intermetallic CdNbNi₂ (P4/mmm, No. 123) was studied in r2SCAN, where its energy of formation equals -0.05 eV/atom.
Within r2SCAN+rVV10, the cesium rubidium beryllium bromide CsRbBe₂Br₆ (C2/c, No. 15) is found to have an energy of formation of -1.49 eV/atom.
Within r2SCAN+rVV10, the lanthanum magnesium antimonide La₃Mg₂Sb₆ (C2/m, No. 12) is found to have an energy of formation of -1.01 eV/atom.
B2 ScPt (Pm3̄m, No. 221) was studied in PBEsol, where its energy of formation equals -1.21 eV/atom. In experiments on it, the formation enthalpy is -209.6 kJ/mol.